Calculated properties

BeTlAlSe4 [I-4]
functional: DFT-LDA
calculated lowest direct band-gap energy E_dir: 0.818 eV

Cu2CdTiS4 [I-42m, No. 121]
functional: r2SCAN meta-GGA
calculated lowest direct band-gap energy E_dir: 1.009 eV

SnSi7C8 [R3m], -1% biaxial strain in the (0001) plane
functional: DFT (PBEsol)
calculated lowest direct band-gap energy E_dir: 2.178 eV

magnesium boron nitride (Mg3BN3) [P4/mmm, No. 123]
functional: HSE06 hybrid DFT
calculated lowest direct band-gap energy E_dir: 1.573 eV

YCu2BiO2Se2 [Cmm2, No. 35], at 5 GPa
functional: HSE06 hybrid DFT
calculated lowest direct band-gap energy E_dir: 2.314 eV

(001)-oriented Ca2CdO3 surface [Immm, No. 71], 15.0 Å film
functional: DFT (PBEsol)
calculated lowest direct band-gap energy E_dir: 1.500 eV

zinc-blende Si0.5Ge0.5, +0.5% uniaxial strain along [110]
functional: HSE06 hybrid DFT
calculated lowest direct band-gap energy E_dir: 2.551 eV

Na2FeC5N6H4O3 [Pnnm, No. 58]
functional: DSH
calculated lowest direct band-gap energy E_dir: 6.127 eV
measured: optical gap 2.45 eV (single crystal, along a, 100 K, polarized absorption)

KAgSnF6 [P312, No. 149]
functional: SCAN0
calculated lowest direct band-gap energy E_dir: 5.470 eV

Ba5SnS6 [C2/m, No. 12], +3% biaxial strain in the (100) plane, other dimensions held
functional: HSE06 hybrid DFT
calculated lowest direct band-gap energy E_dir: 3.052 eV
mean in-plane stress σ∥ (positive = tensile): 2.787 GPa

cesium hexafluoroaurate (CsAuF6) [R-3, No. 148]
functional: DFT-LDA
calculated lowest direct band-gap energy E_dir: 2.316 eV

silver nitrate (AgNO3) [P21212, No. 18], (001) slab, 20.4 Å film
functional: r2SCAN meta-GGA
calculated lowest direct band-gap energy E_dir: 2.487 eV

Sn2PtSe6 [C2/m, No. 12], +2% biaxial strain in the (001) plane
functional: DFT-LDA
calculated lowest direct band-gap energy E_dir: 0.856 eV

SiCN2 [Pmn21, No. 31], +3% biaxial strain in the (001) plane
functional: DD-r2SCANH
calculated lowest direct band-gap energy E_dir: 3.571 eV

OsP4 [C2221], on the lattice of FeP4
functional: DD-RSH-CAM
calculated lowest direct band-gap energy E_dir: 1.781 eV
measured: unstrained OsP4 (h, triclinic, P-1): band gap 0.6 eV (powder, 450 to 500 K, thermal gap, twice the resistivity activation energy, resistivity vs temperature)

Ba4SbTe2Br [I4/mmm, No. 139]
functional: DFT (PBEsol)
calculated lowest direct band-gap energy E_dir: 0.490 eV

Cd2HfO4 [C2/m]
functional: DFT-LDA
calculated lowest direct band-gap energy E_dir: 1.913 eV

Rb2KAs [P63/mmc, No. 194], +0.5% biaxial strain in the (0001) plane
functional: HSE06 hybrid DFT
calculated lowest direct band-gap energy E_dir: 0.583 eV
strain energy: 0.152 meV atom⁻¹
mean in-plane stress σ∥ (positive = tensile): 0.154 GPa

chalcopyrite silver gallium sulfide [I-42d, No. 122], -1.5% biaxial strain in the (110) plane
functional: HSE06 hybrid DFT
calculated lowest direct band-gap energy E_dir: 2.285 eV
strain energy: 3.260 meV atom⁻¹
mean in-plane stress σ∥ (positive = tensile): -1.599 GPa
measured: unstrained AgGaS2 (I-42d): band gap 2.7 eV (300 K, thermal gap)

Sb2S2Te [R-3m, No. 166], -0.75% biaxial strain in the (0001) plane
functional: rev-vdW-DF2
calculated lowest direct band-gap energy E_dir: 0.762 eV

zinc-blende aluminum nitride, at 3 GPa
functional: evGW0@r2SCAN
calculated lowest direct band-gap energy E_dir: 6.591 eV
measured: AlN (F-43m): smallest direct gap 5.93 eV (film, spectroscopic ellipsometry)

Al5As3O3 [Pmm2, No. 25]
functional: LC-ωPBE
calculated lowest direct band-gap energy E_dir: 5.272 eV

BiSb3SeTe5 [Cm, No. 8], nanosheet, 1 layer
functional: rev-vdW-DF2
calculated lowest direct band-gap energy E_dir: 0.927 eV

GaAl2P3 [P3m1, No. 156]
functional: DFT (PBEsol)
calculated lowest direct band-gap energy E_dir: 2.016 eV